Calculated properties

radium silver americium sulfide (RaAgAmS3) [C2/m]; r2SCAN+rVV10; average QTAIM atomic volume of Ag: 21.6 Å3; average QTAIM atomic volume of Ra: 29.6 Å3; average QTAIM atomic volume of Am: 20.2 Å3; average QTAIM atomic volume of S: 28.0 Å3
Rb2AgCl7 [C2/m]; r2SCAN+rVV10 shifted to the HSE06 gap; long-wavelength index of refraction: 2.11; high-frequency dielectric constant ε∞: 4.47; n at 589 nm: 2.45; Δn (long-wavelength limit): 0.174; optical birefringence at 589 nm: 0.770; E_onset (direct absorption, α = 1/μm): 1.74 eV
Y5Al2As [I4/mcm]; r²SCAN; D(EF): 0.77 per eV per atom
zirconium iodide (ZrI3) [Pmmn]; HSEsol; E_f: -1.13 eV per atom; vs expt.: ZrI3 (phase not stated): formation enthalpy -397.48 kJ/mol, or -1.0299 eV/atom (298 K)
ZnH4P2O4 [Pmma]; r2SCAN+rVV10; specific heat cv at 298 K: 0.744 J/(g K)
radium cobalt molybdenum oxide (Ra2CoMoO6) [Fm-3m]; r2SCAN+U; maximum spin moment within an atomic sphere: 2.66 μ_B
ZnCaGeO4 [Cmcm], at 300 K; r²SCAN; median speed of the phonons responsible for heat conduction along the easiest heat-flow direction: 3.2 km/s; τ_median of heat carriers along the axis of largest κ: 8.0 ps
Na2Li3TlBr6 [C2/m]; r2SCAN+rVV10 shifted to the HSE06 gap; real part of the refractive index for E ∥ b at 589 nm: 1.90; refractive index at 589 nm in a direction 40° from the a axis: 1.92; n(589 nm) at 25° from c: 1.96
lanthanum molybdenum nitride (La2MoN3) [Immm]; r²SCAN; bare Drude plasma energy: 3.46 eV; smallest eigenvalue of the unscreened plasma frequency tensor: 2.23 eV; first (lowest) plasmon energy: 1.11 eV; width of the transparent window on the high-energy side of the plasmon: 0.00 eV; solar-weighted absorptance of an optically thick sample: 58 %; VLT (10 nm film): 46 %
V5P6O24Te [P1]; HSE; computed minimum direct energy gap: 0.30 eV
amorphous Hf54Ta46 oxide; r2SCAN+rVV10 (remark: a learned potential made the glass); mean Z*_Hf: 5.21 e; mean Z*_O: -2.49 e; mean Z*_Ta: 5.92 e
w-InN; revPBE; C33: 198 GPa; C44: 46.9 GPa; C66: 53.3 GPa; vs expt.: InN (P63mc): C33 265 GPa (film, grazing-incidence inelastic x-ray scattering), C44 55 GPa (film, grazing-incidence inelastic x-ray scattering), C66 58 GPa (film, grazing-incidence inelastic x-ray scattering)
Y12AlSn3 intermetallic [P4/mmm]; GGA-PBEsol; volume per atom: 26.6 Å³/atom
barium magnesium platinum antimonide (Ba2MgPt4Sb3) [P-4m2]; r²SCAN; magnitude of e²qQ/h at the Mg site: 6.16 MHz; frequency of the uppermost Mg NQR line: 1.85 MHz
Cs2AgAuCl6 [I4/mmm]; r2SCAN+rVV10; E above hull: 0.0 meV atom⁻¹; crystal binding energy relative to isolated atoms: 3.02 eV per atom; density: 4.57 g/cm³; ΔHf (incl. SOC): -1.386 eV per atom
BiCa4TeSBr [I-4m2]; r2SCAN+D3(BJ); average high-frequency dielectric constant: 6.207; mean long-wavelength refractive index: 2.491